## orthorhombic GdAlO3, pH: 7
a Pourbaix diagram (r²SCAN, with tabulated energies of ions and oxides) results
aqueous decomposition free energy ΔG_pbx at 0 V and pH 7: 0.08 eV/atom
fraction of non-O, non-H atoms dissolved or released as gas at pH 7 and 0 V: 50 %